BaSr₄S₅ (Immm) / r2SCAN and r2SCAN+rVV10 / static permittivity 11.0
chalcopyrite AgAlSe₂ / GGA-PBEsol (remark: doubtful) / static permittivity 9.6
SrIn₂O₄ (Pnma) / r2SCAN+rVV10 / static permittivity 12.9 [measured: static permittivity = 11.2 (polycrystal, infrared reflectivity)]
C₂₀H₁₈F₄N₂NiO₆ (P1̄) / r2SCAN+rVV10 and HSE06 / static permittivity 3.3
CAs₂O₅ (P1) / r2SCAN and r2SCAN+rVV10 / static permittivity 7.2
rhombohedral Li₃Fe₂(PO₄)₃ / r2SCAN+U and HSE06 / static permittivity 8.9
Cu3Fe4V6O24 (P1) / r2SCAN+U and HSE06 / static permittivity 14.8
MgNi2O4 (I41/a) / PBEsol+U / static permittivity 14.1
Li₃BrICl (Cc), under biaxial strain of +1.5% in the (100) plane / GGA-PBEsol / static permittivity 5.1
K₃NbS₄ (Pnma) / r2SCAN and r2SCAN+rVV10 / static permittivity 8.0
KO (P6₃/mmc) / r²SCAN / static permittivity 8.4
MgSc₂Te₄ (Fd3̄m) / r2SCAN and r2SCAN+rVV10 / static permittivity 15.3
MgVP₄O₁₂ (C2/c) / r2SCAN+U and HSE06 / static permittivity 5.1
BaPtF6 (R-3) / r²SCAN / static permittivity 7.4
SrCaO₂ (R3̄m) / r²SCAN / static permittivity 15.8
AgAlP₂S₆ (C2) / r2SCAN and r2SCAN+rVV10 / static permittivity 9.9
LaPbSbO₆ (P312), P = 5 GPa / r²SCAN / static permittivity 14.7
Bi₂ZnB₂O₇ (Pba2) / r2SCAN+rVV10 / static permittivity 19.0 [measured: static permittivity = 18.3 (orthorhombic, single crystal, 298 K, component eps33, constant stress)]
ceria (CeO2) (Fm-3m), -1.5% biaxial strain in the (110) plane / r²SCAN / static permittivity 27.0 [measured: unstrained CeO2 (cubic, Fm-3m): static permittivity = 26]
NaGaO₂ (R3̄m) / GGA-PBEsol / static permittivity 10.9
HfThCl₈ (I4̄m2) / r2SCAN+D3(BJ)-ATM / static permittivity 13.1
Mg3CdTe4 (P-43m) / r²SCAN / static permittivity 8.0
InAl₃Te₄ (P6₃mc) / r2SCAN and r2SCAN+rVV10 / static permittivity 9.0
Cu₂ZnSiSe₂S₂ (C2) / r²SCAN / static permittivity 9.8
Sr3ErRhO6 (R-3c) / r²SCAN / static permittivity 13.1
Cd2Zn3S2Se3 (Imm2), +1.5% biaxial strain in the (001) plane, other dimensions held / GGA-PBEsol (remark: doubtful) / static permittivity 10.9
HfOS (P2₁3), +3% strain along [001], no Poisson relaxation / GGA-PBEsol / static permittivity 16.5
Ba₃Mg₂Cu₂P₄ (P3̄m1) / r²SCAN / static permittivity 17.6
K4SnPbSe2Te2 (Pm) / GGA-PBEsol (remark: doubtful) / static permittivity 11.0
Ba₂InBiO₆ (R3̄) / GGA-PBEsol (remark: doubtful) / static permittivity 25.0
Sr₂ZrTiO₆ (C2/m), biaxially strained by +1.6% in the (001) plane, cell otherwise fixed / r²SCAN / static permittivity 161.0
MgCoCrS₄ (Imma) / r2SCAN and HSE06 / static permittivity 9.7